DFT (r2SCAN) predicts that Zn2GeO4 (R-3) has a C_v(50 K) of 25.9 J/(mol K), a C_v(100 K) of 63.0 J/(mol K), a C_v(200 K) of 106.4 J/(mol K), a C_v(298 K) of 130.9 J/(mol K), a C_v(600 K) of 160.3 J/(mol K) and a C_v(1000 K) of 168.7 J/(mol K). In the lab, it shows a heat capacity of 131.9 J/(mol K) (298.15 K, calorimetry).
DFT (r2SCAN) predicts that BaRhIn2 (Cmcm) has a C_v(50 K) of 54.4 J/(mol K), a C_v(100 K) of 83.6 J/(mol K), a C_v(200 K) of 95.2 J/(mol K), a C_v(298 K) of 97.6 J/(mol K), a C_v(600 K) of 99.2 J/(mol K) and a C_v(1000 K) of 99.6 J/(mol K).
r2SCAN+rVV10 predicts that W2SeS3 (Pm) has a C_v(50 K) of 22.2 J/(mol K), a C_v(100 K) of 60.6 J/(mol K), a C_v(200 K) of 110.4 J/(mol K), a C_v(298 K) of 129.0 J/(mol K), a C_v(600 K) of 144.0 J/(mol K) and a C_v(1000 K) of 147.6 J/(mol K).
DFT (r2SCAN) predicts that SrGaH5 (Pnma) has a C_v(50 K) of 26.6 J/(mol K), a C_v(100 K) of 44.8 J/(mol K), a C_v(200 K) of 69.3 J/(mol K), a C_v(298 K) of 90.3 J/(mol K), a C_v(600 K) of 129.5 J/(mol K) and a C_v(1000 K) of 152.6 J/(mol K).
DFT (r2SCAN) gives beta-Ta (P-421m) a C_v(50 K) of 9.8 J/(mol K), a C_v(100 K) of 18.7 J/(mol K), a C_v(200 K) of 23.1 J/(mol K), a C_v(298 K) of 24.1 J/(mol K), a C_v(600 K) of 24.7 J/(mol K) and a C_v(1000 K) of 24.9 J/(mol K). In experiments on Ta (bcc, Im-3m), the heat capacity is 25 J/(mol K) (293 K).
DFT (r2SCAN) predicts that Fe2MnAl (I4mm) has a C_v(50 K) of 15.6 J/(mol K), a C_v(100 K) of 50.0 J/(mol K), a C_v(200 K) of 80.8 J/(mol K), a C_v(298 K) of 90.4 J/(mol K), a C_v(600 K) of 97.2 J/(mol K) and a C_v(1000 K) of 98.8 J/(mol K).
DFT (r2SCAN) gives Ag3SeO4F (P-43m) a C_v(50 K) of 78.3 J/(mol K), a C_v(100 K) of 125.1 J/(mol K), a C_v(200 K) of 167.4 J/(mol K), a C_v(298 K) of 188.1 J/(mol K), a C_v(600 K) of 211.5 J/(mol K) and a C_v(1000 K) of 219.6 J/(mol K).
r2SCAN+rVV10 gives Al2SeS2 (C2/m) a C_v(50 K) of 23.5 J/(mol K), a C_v(100 K) of 56.0 J/(mol K), a C_v(200 K) of 93.0 J/(mol K), a C_v(298 K) of 108.0 J/(mol K), a C_v(600 K) of 120.0 J/(mol K) and a C_v(1000 K) of 123.0 J/(mol K).
r2SCAN+U predicts that NiMgP2O7 (C2) has a C_v(50 K) of 23 J/(mol K), a C_v(100 K) of 67 J/(mol K), a C_v(200 K) of 136 J/(mol K), a C_v(298 K) of 177 J/(mol K), a C_v(600 K) of 235 J/(mol K) and a C_v(1000 K) of 258 J/(mol K).
r2SCAN+rVV10 predicts that Ta3SBr7 (Cm) has a C_v(50 K) of 90 J/(mol K), a C_v(100 K) of 182 J/(mol K), a C_v(200 K) of 242 J/(mol K), a C_v(298 K) of 258 J/(mol K), a C_v(600 K) of 271 J/(mol K) and a C_v(1000 K) of 273 J/(mol K).
r2SCAN+rVV10 gives SnBa2Se3F2 (Pnma) a C_v(50 K) of 75.2 J/(mol K), a C_v(100 K) of 138.4 J/(mol K), a C_v(200 K) of 179.2 J/(mol K), a C_v(298 K) of 189.6 J/(mol K), a C_v(600 K) of 196.8 J/(mol K) and a C_v(1000 K) of 198.4 J/(mol K).
DFT (r2SCAN) gives B2 CuSc (Pm-3m) a C_v(50 K) of 17.4 J/(mol K), a C_v(100 K) of 34.6 J/(mol K), a C_v(200 K) of 45.0 J/(mol K), a C_v(298 K) of 47.6 J/(mol K), a C_v(600 K) of 49.2 J/(mol K) and a C_v(1000 K) of 49.6 J/(mol K).
r2SCAN+U gives VLi2SiO5 (P4/nmm) a C_v(50 K) of 15.3 J/(mol K), a C_v(100 K) of 52.2 J/(mol K), a C_v(200 K) of 115.2 J/(mol K), a C_v(298 K) of 153.0 J/(mol K), a C_v(600 K) of 198.9 J/(mol K) and a C_v(1000 K) of 214.2 J/(mol K).
r2SCAN+U predicts that WLaSrBaO6 (P-1) has a C_v(50 K) of 56 J/(mol K), a C_v(100 K) of 116 J/(mol K), a C_v(200 K) of 181 J/(mol K), a C_v(298 K) of 210 J/(mol K), a C_v(600 K) of 238 J/(mol K) and a C_v(1000 K) of 245 J/(mol K).
DFT (r2SCAN) predicts that TiGeSi (C2/c) has a C_v(50 K) of 9.6 J/(mol K), a C_v(100 K) of 34.2 J/(mol K), a C_v(200 K) of 59.1 J/(mol K), a C_v(298 K) of 66.9 J/(mol K), a C_v(600 K) of 72.9 J/(mol K) and a C_v(1000 K) of 74.1 J/(mol K).
DFT (r2SCAN) gives Be2Si2AsP3 (C2) a C_v(50 K) of 16.0 J/(mol K), a C_v(100 K) of 54.4 J/(mol K), a C_v(200 K) of 117.6 J/(mol K), a C_v(298 K) of 152.0 J/(mol K), a C_v(600 K) of 185.6 J/(mol K) and a C_v(1000 K) of 194.4 J/(mol K).
r2SCAN+rVV10 predicts that HfSe3 (P21/m) has a C_v(50 K) of 36.0 J/(mol K), a C_v(100 K) of 69.6 J/(mol K), a C_v(200 K) of 90.0 J/(mol K), a C_v(298 K) of 95.2 J/(mol K), a C_v(600 K) of 98.4 J/(mol K) and a C_v(1000 K) of 99.2 J/(mol K).
DFT (r2SCAN) predicts that CuLuS2 (Pnma) has a C_v(50 K) of 32.4 J/(mol K), a C_v(100 K) of 60.4 J/(mol K), a C_v(200 K) of 84.8 J/(mol K), a C_v(298 K) of 92.4 J/(mol K), a C_v(600 K) of 98.0 J/(mol K) and a C_v(1000 K) of 99.2 J/(mol K).
DFT (r2SCAN) predicts that Zn2LiRbO3 (P42/mnm) has a C_v(50 K) of 30.8 J/(mol K), a C_v(100 K) of 67.9 J/(mol K), a C_v(200 K) of 117.6 J/(mol K), a C_v(298 K) of 142.1 J/(mol K), a C_v(600 K) of 165.2 J/(mol K) and a C_v(1000 K) of 170.8 J/(mol K).
DFT (r2SCAN) predicts that Ba2CuAs2O8 (C2/m) has a C_v(50 K) of 64 J/(mol K), a C_v(100 K) of 131 J/(mol K), a C_v(200 K) of 207 J/(mol K), a C_v(298 K) of 248 J/(mol K), a C_v(600 K) of 298 J/(mol K) and a C_v(1000 K) of 313 J/(mol K).
DFT (r2SCAN) predicts that ZnK2F4 (I4/mmm) has a C_v(50 K) of 41.3 J/(mol K), a C_v(100 K) of 98.0 J/(mol K), a C_v(200 K) of 144.2 J/(mol K), a C_v(298 K) of 158.9 J/(mol K), a C_v(600 K) of 170.1 J/(mol K) and a C_v(1000 K) of 172.9 J/(mol K).
DFT (r2SCAN) gives Al2Ca3N4 (Pnna) a C_v(50 K) of 19.8 J/(mol K), a C_v(100 K) of 63.9 J/(mol K), a C_v(200 K) of 129.6 J/(mol K), a C_v(298 K) of 167.4 J/(mol K), a C_v(600 K) of 206.1 J/(mol K) and a C_v(1000 K) of 217.8 J/(mol K).
DFT (r2SCAN) predicts that orthorhombic perovskite TaNaO3 (Pnma) has a C_v(50 K) of 17.0 J/(mol K), a C_v(100 K) of 47.0 J/(mol K), a C_v(200 K) of 82.5 J/(mol K), a C_v(298 K) of 99.5 J/(mol K), a C_v(600 K) of 116.5 J/(mol K) and a C_v(1000 K) of 121.5 J/(mol K).
r2SCAN+rVV10 gives SrMg2BiSb (P3m1) a C_v(50 K) of 50.0 J/(mol K), a C_v(100 K) of 88.5 J/(mol K), a C_v(200 K) of 113.0 J/(mol K), a C_v(298 K) of 119.0 J/(mol K), a C_v(600 K) of 123.5 J/(mol K) and a C_v(1000 K) of 124.0 J/(mol K).